Computed values

When TaVMo2 (P4/mmm) is calculated with DFT (r2SCAN) (remark: metallic, and in good metals electrons carry most of the heat), the bulk-to-shear modulus ratio is 3.52, the speed of longitudinal sound waves is 5.36 km s⁻¹, the shear-wave speed c_s is 2.43 km s⁻¹, the average speed of sound is 2.74 km s⁻¹, the T_Debye is 328 K and the lower limit of lattice thermal conductivity is 0.92 W/m·K. When Ca2MgZn3Al4 (P-4m2) is calculated with DFT (r2SCAN) (remark: metallic, and in good metals electrons carry most of the heat), the bulk-to-shear modulus ratio is 1.79, the speed of longitudinal sound waves is 5.56 km s⁻¹, the shear-wave speed c_s is 3.14 km s⁻¹, the average speed of sound is 3.50 km s⁻¹, the T_Debye is 383 K and the lower limit of lattice thermal conductivity is 0.89 W/m·K. When Y2ScCu6 (P6/mmm) is calculated with DFT (r2SCAN) (remark: metallic, and in good metals electrons carry most of the heat), the bulk-to-shear modulus ratio is 4.20, the speed of longitudinal sound waves is 4.30 km s⁻¹, the shear-wave speed c_s is 1.83 km s⁻¹, the average speed of sound is 2.07 km s⁻¹, the T_Debye is 238 K and the lower limit of lattice thermal conductivity is 0.66 W/m·K. When BaPd2As2 (I4/mmm) is calculated with DFT (r2SCAN) (remark: metallic, and in good metals electrons carry most of the heat), the bulk-to-shear modulus ratio is 2.31, the speed of longitudinal sound waves is 4.07 km s⁻¹, the shear-wave speed c_s is 2.13 km s⁻¹, the average speed of sound is 2.39 km s⁻¹, the T_Debye is 256 K and the lower limit of lattice thermal conductivity is 0.61 W/m·K. In the lab, BaPd2As2 (ThCr2Si2-type tetragonal, I4/mmm) shows a Debye temperature of 144 K (single crystal, calorimetric, specific heat). When Bi2Cr3O8 (P6_3mc) is calculated with r2SCAN+U, the bulk-to-shear modulus ratio is 1.88, the speed of longitudinal sound waves is 3.87 km s⁻¹, the shear-wave speed c_s is 2.16 km s⁻¹, the average speed of sound is 2.41 km s⁻¹, the T_Debye is 299 K and the lower limit of lattice thermal conductivity is 0.79 W/m·K. When Cu8P (I4/mmm) is calculated with DFT (r2SCAN) (remark: metallic, and in good metals electrons carry most of the heat), the bulk-to-shear modulus ratio is 3.25, the speed of longitudinal sound waves is 5.09 km s⁻¹, the shear-wave speed c_s is 2.38 km s⁻¹, the average speed of sound is 2.68 km s⁻¹, the T_Debye is 353 K and the lower limit of lattice thermal conductivity is 1.1 W/m·K. When C10H7Cl2NO (P-1) is calculated with r2SCAN+rVV10, the bulk-to-shear modulus ratio is 2.18, the speed of longitudinal sound waves is 3.54 km s⁻¹, the shear-wave speed c_s is 1.89 km s⁻¹, the average speed of sound is 2.11 km s⁻¹, the T_Debye is 285 K and the lower limit of lattice thermal conductivity is 0.84 W/m·K. We ran DFT (r2SCAN) on Y4P3Te (P6_3/mmc) (remark: metallic, and in good metals electrons carry most of the heat) and found that its bulk-to-shear modulus ratio is 1.47, its speed of longitudinal sound waves is 5.71 km s⁻¹, its shear-wave speed c_s is 3.41 km s⁻¹, its average speed of sound is 3.77 km s⁻¹, its T_Debye is 387 K and its lower limit of lattice thermal conductivity is 0.83 W/m·K. We ran r2SCAN+U on FeSnIrO6 (P-31c) and found that its bulk-to-shear modulus ratio is 2.35, its speed of longitudinal sound waves is 6.14 km s⁻¹, its shear-wave speed c_s is 3.20 km s⁻¹, its average speed of sound is 3.58 km s⁻¹, its T_Debye is 479 K and its lower limit of lattice thermal conductivity is 1.4 W/m·K. We ran DFT (r2SCAN) on pyrite-type osmium disulfide (Pa-3) and found that its bulk-to-shear modulus ratio is 1.37, its speed of longitudinal sound waves is 6.60 km s⁻¹, its shear-wave speed c_s is 4.01 km s⁻¹, its average speed of sound is 4.43 km s⁻¹, its T_Debye is 536 K and its lower limit of lattice thermal conductivity is 1.3 W/m·K. We ran DFT (r2SCAN) on La4Ni2Ru (I-42d) (remark: metallic, and in good metals electrons carry most of the heat) and found that its bulk-to-shear modulus ratio is 4.72, its speed of longitudinal sound waves is 3.00 km s⁻¹, its shear-wave speed c_s is 1.22 km s⁻¹, its average speed of sound is 1.38 km s⁻¹, its T_Debye is 140 K and its lower limit of lattice thermal conductivity is 0.35 W/m·K. When PdAu2Ga4 (C2/m) is calculated with DFT (r2SCAN) (remark: metallic, and in good metals electrons carry most of the heat), the bulk-to-shear modulus ratio is 2.85, the speed of longitudinal sound waves is 3.51 km s⁻¹, the shear-wave speed c_s is 1.72 km s⁻¹, the average speed of sound is 1.93 km s⁻¹, the T_Debye is 220 K and the lower limit of lattice thermal conductivity is 0.57 W/m·K. We ran r2SCAN+rVV10 on C15H14CoN2O4 (P-1) and found that its bulk-to-shear modulus ratio is 2.12, its speed of longitudinal sound waves is 4.52 km s⁻¹, its shear-wave speed c_s is 2.43 km s⁻¹, its average speed of sound is 2.72 km s⁻¹, its T_Debye is 383 K and its lower limit of lattice thermal conductivity is 1.2 W/m·K. When C2H10N2Nd2O16S4 (P-1) is calculated with r2SCAN+rVV10, the bulk-to-shear modulus ratio is 2.20, the speed of longitudinal sound waves is 4.81 km s⁻¹, the shear-wave speed c_s is 2.56 km s⁻¹, the average speed of sound is 2.86 km s⁻¹, the T_Debye is 392 K and the lower limit of lattice thermal conductivity is 1.2 W/m·K. We ran r2SCAN+U on Sr3Cr2ZrO9 (C2) and found that its bulk-to-shear modulus ratio is 1.63, its speed of longitudinal sound waves is 7.58 km s⁻¹, its shear-wave speed c_s is 4.40 km s⁻¹, its average speed of sound is 4.89 km s⁻¹, its T_Debye is 634 K and its lower limit of lattice thermal conductivity is 1.7 W/m·K. When AgSn3Se4 (Cmmm) is calculated with r2SCAN+rVV10 (remark: metallic, and in good metals electrons carry most of the heat), the bulk-to-shear modulus ratio is 2.72, the speed of longitudinal sound waves is 3.77 km s⁻¹, the shear-wave speed c_s is 1.87 km s⁻¹, the average speed of sound is 2.10 km s⁻¹, the T_Debye is 215 K and the lower limit of lattice thermal conductivity is 0.49 W/m·K. We ran DFT (r2SCAN) on glauberite (sodium calcium sulfate) and found that its bulk-to-shear modulus ratio is 1.73, its speed of longitudinal sound waves is 5.57 km s⁻¹, its shear-wave speed c_s is 3.19 km s⁻¹, its average speed of sound is 3.54 km s⁻¹, its T_Debye is 453 K and its lower limit of lattice thermal conductivity is 1.2 W/m·K. We ran DFT (r2SCAN) on AgCuCdSiS4 (I-4) and found that its bulk-to-shear modulus ratio is 3.13, its speed of longitudinal sound waves is 4.83 km s⁻¹, its shear-wave speed c_s is 2.29 km s⁻¹, its average speed of sound is 2.57 km s⁻¹, its T_Debye is 280 K and its lower limit of lattice thermal conductivity is 0.70 W/m·K. When Nb2PdSe2S4 (C2/m) is calculated with r2SCAN+rVV10, the bulk-to-shear modulus ratio is 1.91, the speed of longitudinal sound waves is 3.87 km s⁻¹, the shear-wave speed c_s is 2.15 km s⁻¹, the average speed of sound is 2.39 km s⁻¹, the T_Debye is 261 K and the lower limit of lattice thermal conductivity is 0.61 W/m·K. We ran DFT (r2SCAN) on SrLa2GeN4 (Cmcm) and found that its bulk-to-shear modulus ratio is 2.18, its speed of longitudinal sound waves is 5.40 km s⁻¹, its shear-wave speed c_s is 2.88 km s⁻¹, its average speed of sound is 3.22 km s⁻¹, its T_Debye is 371 K and its lower limit of lattice thermal conductivity is 0.93 W/m·K. When Ta3Mn2Fe (P4/mmm) is calculated with DFT (r2SCAN) (remark: metallic, and in good metals electrons carry most of the heat), the bulk-to-shear modulus ratio is 2.23, the speed of longitudinal sound waves is 5.28 km s⁻¹, the shear-wave speed c_s is 2.80 km s⁻¹, the average speed of sound is 3.13 km s⁻¹, the T_Debye is 385 K and the lower limit of lattice thermal conductivity is 1.0 W/m·K. When AgZn6Al3 (P-3m1) is calculated with DFT (r2SCAN) (remark: metallic, and in good metals electrons carry most of the heat), the bulk-to-shear modulus ratio is 3.05, the speed of longitudinal sound waves is 4.55 km s⁻¹, the shear-wave speed c_s is 2.17 km s⁻¹, the average speed of sound is 2.44 km s⁻¹, the T_Debye is 294 K and the lower limit of lattice thermal conductivity is 0.81 W/m·K. When scandium tungstate (P2/c) is calculated with DFT (r2SCAN), the bulk-to-shear modulus ratio is 2.45, the speed of longitudinal sound waves is 5.49 km s⁻¹, the shear-wave speed c_s is 2.82 km s⁻¹, the average speed of sound is 3.16 km s⁻¹, the T_Debye is 411 K and the lower limit of lattice thermal conductivity is 1.2 W/m·K. We ran DFT (r2SCAN) on AgInHfS3 (Cmcm) and found that its bulk-to-shear modulus ratio is 2.09, its speed of longitudinal sound waves is 3.83 km s⁻¹, its shear-wave speed c_s is 2.07 km s⁻¹, its average speed of sound is 2.31 km s⁻¹, its T_Debye is 241 K and its lower limit of lattice thermal conductivity is 0.54 W/m·K. When Cu2VO3(PO4) (Cm) is calculated with DFT (r2SCAN), the bulk-to-shear modulus ratio is 1.96, the speed of longitudinal sound waves is 5.33 km s⁻¹, the shear-wave speed c_s is 2.94 km s⁻¹, the average speed of sound is 3.27 km s⁻¹, the T_Debye is 426 K and the lower limit of lattice thermal conductivity is 1.2 W/m·K. We ran DFT (r2SCAN) on V2Ni3Pd2 (C2/m) (remark: metallic, and in good metals electrons carry most of the heat) and found that its bulk-to-shear modulus ratio is 2.54, its speed of longitudinal sound waves is 5.86 km s⁻¹, its shear-wave speed c_s is 2.98 km s⁻¹, its average speed of sound is 3.34 km s⁻¹, its T_Debye is 429 K and its lower limit of lattice thermal conductivity is 1.2 W/m·K. We ran DFT (r2SCAN) on ScIrAl (Pnma) (remark: metallic, and in good metals electrons carry most of the heat) and found that its bulk-to-shear modulus ratio is 3.52, its speed of longitudinal sound waves is 4.74 km s⁻¹, its shear-wave speed c_s is 2.15 km s⁻¹, its average speed of sound is 2.42 km s⁻¹, its T_Debye is 280 K and its lower limit of lattice thermal conductivity is 0.76 W/m·K. When C14H15N3O (P2_1) is calculated with r2SCAN+rVV10, the bulk-to-shear modulus ratio is 2.48, the speed of longitudinal sound waves is 3.85 km s⁻¹, the shear-wave speed c_s is 1.97 km s⁻¹, the average speed of sound is 2.21 km s⁻¹, the T_Debye is 318 K and the lower limit of lattice thermal conductivity is 1.0 W/m·K. We ran DFT (r2SCAN) on SrNb3S6 (P63/mcm) (remark: metallic, and in good metals electrons carry most of the heat) and found that its bulk-to-shear modulus ratio is 1.68, its speed of longitudinal sound waves is 5.32 km s⁻¹, its shear-wave speed c_s is 3.07 km s⁻¹, its average speed of sound is 3.40 km s⁻¹, its T_Debye is 360 K and its lower limit of lattice thermal conductivity is 0.80 W/m·K. We ran DFT (r2SCAN) on K2ZnSi2O6 (C222_1) and found that its bulk-to-shear modulus ratio is 1.76, its speed of longitudinal sound waves is 5.63 km s⁻¹, its shear-wave speed c_s is 3.20 km s⁻¹, its average speed of sound is 3.56 km s⁻¹, its T_Debye is 437 K and its lower limit of lattice thermal conductivity is 1.1 W/m·K. When Zr4In (Imma) is calculated with DFT (r2SCAN) (remark: metallic, and in good metals electrons carry most of the heat), the bulk-to-shear modulus ratio is 2.81, the speed of longitudinal sound waves is 4.46 km s⁻¹, the shear-wave speed c_s is 2.19 km s⁻¹, the average speed of sound is 2.46 km s⁻¹, the T_Debye is 260 K and the lower limit of lattice thermal conductivity is 0.62 W/m·K. We ran r2SCAN+U on CaNi2O4 (Pbcm) and found that its bulk-to-shear modulus ratio is 1.75, its speed of longitudinal sound waves is 7.05 km s⁻¹, its shear-wave speed c_s is 4.01 km s⁻¹, its average speed of sound is 4.46 km s⁻¹, its T_Debye is 615 K and its lower limit of lattice thermal conductivity is 1.8 W/m·K.